First-principles data

[r²SCAN+U] Tl4FeF6 (space group P4/mnc): volume = 20.0 Å³ per atom
[r²SCAN] EuDyCuS3 (space group Pnma): volume = 21.2 Å³ per atom
[r²SCAN] Cs2ScLuS4 (space group P-3m1): volume = 26.8 Å³ per atom
[r²SCAN] LuAl3O6 (space group Pna21): volume = 10.4 Å³ per atom
[r²SCAN] K3MnCrO8 (space group R3m): volume = 15.6 Å³ per atom
[PBEsol, at 300 K with vibrations, on the crystal relaxed again in that] calcium magnesium orthosilicate olivine: volume = 12.3 Å³ per atom; vs measured: volume = 12.20 Å³/atom (diffraction)
[r²SCAN] TiWB2 (space group Pmc21): volume = 10.3 Å³ per atom
[r²SCAN] Ni8Cu (space group I4/mmm): volume = 10.6 Å³ per atom
[GGA-PBEsol] gamma-titanium aluminide: volume = 15.8 Å³ per atom
[r²SCAN+rVV10] In4AlS6 (space group Cc): volume = 25.3 Å³ per atom
[rVV10] PdTeSe (space group P21/c): volume = 23.9 Å³ per atom
[BEEF-vdW] HfZrRh6 (space group P4/mmm): volume = 15.6 Å³ per atom
[r²SCAN] SrPd2GaGe (space group P4/nmm): volume = 19.8 Å³ per atom
[r²SCAN+U] BaMn2O3 (space group Immm): volume = 14.2 Å³ per atom; vs measured: volume = 14.23 Å³/atom (diffraction)
[PET-OMat-S (machine-learned potential)] Au4Ag3Al (space group P4/mmm): volume = 17.5 Å³ per atom
[GGA-PBEsol] Mn2FeGe (space group F-43m) (remark: doubtful): volume = 11.2 Å³ per atom
[HSE] Li10BaLa4Al4SiO20 (space group Cm): volume = 11.4 Å³ per atom
[HSE] Co2NiCuAl4 (space group Pmm2): volume = 11.7 Å³ per atom
[r²SCAN0] chalcopyrite lithium gallium telluride (space group I-42d): volume = 29.6 Å³ per atom
[r²SCAN] strontium dialuminate (space group Pmn21): volume = 13.3 Å³ per atom; vs measured: SrAl4O7 (C2/c): volume = 13.03 Å³/atom (diffraction)
[mBEEF] ordered CsSnCl2.5I0.5 (space group Amm2), +2% biaxial strain in the (001) plane: volume = 39.4 Å³ per atom
[rev-vdW-DF2] sulphur trioxide (space group P-421c): volume = 13.4 Å³ per atom; vs measured: SO3 (Pna21): volume = 14.49 Å³/atom (diffraction)
[r²SCAN] MgCdZn2S4 (space group P-42m), +2% biaxial strain in the (001) plane: volume = 22.0 Å³ per atom
[r²SCAN+U] Fe4(OH)12·H2O (space group P1): volume = 7.3 Å³ per atom
[r²SCAN+rVV10] iron ditelluride (space group C2/m): volume = 24.1 Å³ per atom; vs measured: FeTe2 (Pnnm): volume = 21.44 Å³/atom (diffraction)
[GGA-PBEsol] ZrPdAgTl (space group F-43m): volume = 18.4 Å³ per atom
[r²SCAN+U] calcite-type strontium carbonate: volume = 14.4 Å³ per atom; vs measured: SrCO3 (Pnma): volume = 12.95 Å³/atom (diffraction)
[r²SCAN+U] SrNi(SO4)2 (space group R-3): volume = 11.6 Å³ per atom
[LAK] inverse perovskite Sc3InN, at 4.5 GPa: volume = 17.7 Å³ per atom; vs measured: Sc3InN (Pm-3m) at ambient pressure: volume = 17.60 Å³/atom (diffraction)
[r²SCAN] Ba3CrO6 (space group Cmc21): volume = 20.2 Å³ per atom
[r²SCAN+SOC] Sc2Au2CdCu (space group I4/mmm): volume = 18.0 Å³ per atom
[r²SCAN+rVV10] KNaLiBr3 (space group P21/m): volume = 28.8 Å³ per atom